[r2SCAN+rVV10] Pm-3m KTaO3(110) on P63/mmc AgAlO2(10-10): separation work = 0.684 J/m^2, shortest nearest-neighbour distance across the interface = 1.98 angstrom, interfacial dipole = -1.19 eV
[r2SCAN+rVV10] Sr2CaP2 (Cmc21): Sr RMS displacement per axis at 298 K = 0.115 angstrom, Ca RMS displacement per axis at 298 K = 0.102 angstrom, P RMS displacement per axis at 298 K = 0.106 angstrom
[r²SCAN] Fe4Co3 (R3m, no. 160): electronic density of states at the Fermi level N(E_F) = 0.45 per eV per atom
[r²SCAN] TlRu(PO4)2 (R-3, no. 148): CBM effective mass = 2.90 m_0
[r2SCAN with spin–orbit coupling] GaRhS3 (Pnma), holes: max. power factor/τ (T = 300 K) = 17 ×10¹⁰ W/(m K² s), max. power factor/τ (T = 600 K) = 34 ×10¹⁰ W/(m K² s), max. power factor/τ (T = 900 K) = 47 ×10¹⁰ W/(m K² s)
[r²SCAN] TaCo2Rh (P4/mmm, no. 123): spectral reflectance R(λ) at 450 nm = 64 %, spectral reflectance R(λ) at 550 nm = 62 %, spectral reflectance R(λ) at 633 nm = 62 %, spectral reflectance R(λ) at 650 nm = 61 %
[r²SCAN] Sr12Si3GeO4 (Pm): cell parameter a = 7.134 angstrom, cell length b = 10.11 angstrom, unit cell dimension c = 7.156 angstrom, theoretical density = 4.093 g cm⁻³, average nearest-neighbor distance = 2.689 angstrom, interaxial angle β in the conventional cell = 90.00 °
[r²SCAN] CrMnRhZn (F-43m): partial DOS of Cr 3d states at E_F per eV and Cr atom = 0.32, partial DOS of Mn 3d states at E_F per eV and Mn atom = 0.21, partial DOS of Rh 4d states at E_F per eV and Rh atom = 0.34, partial DOS of Zn 3d states at E_F per eV and Zn atom = 0.008
[r2SCAN shifted to the HSE06 gap] tetragonal Sr2MgWO6: long-wavelength index of refraction = 2.04, high-frequency dielectric constant = 4.17, n(589 nm) = 2.10, optical anisotropy Δn in the long-wavelength limit = 0.007, optical birefringence at 589 nm = 0.007, Abbe coefficient = 26
[r²SCAN] PdAu3Ga3 (C2/m): palladium electric field gradient (V_zz) = -1.84 ×10²¹ V/m², magnitude of the Pd quadrupole coupling constant = 29.4 MHz, highest Pd NQR frequency = 8.81 MHz
[HSE] LuAlTa2O8 (P2, no. 3): lowest photon energy hν with α ≥ 10 μm⁻¹ = 5.875 eV, reflectance (589 nm) = 13.26 %, n(589 nm) = 2.146, k at 589 nm = 0.000, n(193 nm) = 3.158, k at 193 nm = 0.813
[r²SCAN] MAX-phase Ti2GaN, (10-10) surface plane, top layer Ti2Ga, then Ti2Ga: electron work function = 3.91 eV
[r²SCAN] LaMg10Pd2 (Fmmm, no. 69): bandwidth of hyperbolic dispersion = 0.00 eV, avg. Im ε_inter for λ from 800 to 2500 nm = 50
[r²SCAN] Mg3Au2Sn (P4/mmm, no. 123): L* (CIELAB colour) = 93, redness (a*) = 3, CIELAB yellow-blue coordinate b* = 1, CIELAB chroma C* = 3
[r²SCAN] PdB2O4 (I-42d): highest phonon frequency ω_max = 1187 cm-1, highest long-wavelength LO phonon frequency ω_LO = 1181 cm-1, average phonon frequency = 624 cm-1, Debye temperature from the mean phonon frequency = 1198 K, largest gap in the phonon spectrum = 0 cm-1, vibrational zero-point energy = 116.1 meV per atom
[r²SCAN] cubic Mg2Sn (remark: without LO-TO splitting): top zone-centre optical mode = 225 cm-1; vs experiment: highest zone-centre phonon 221 cm⁻¹ (antifluorite, ceramic, 300 K, Raman spectroscopy)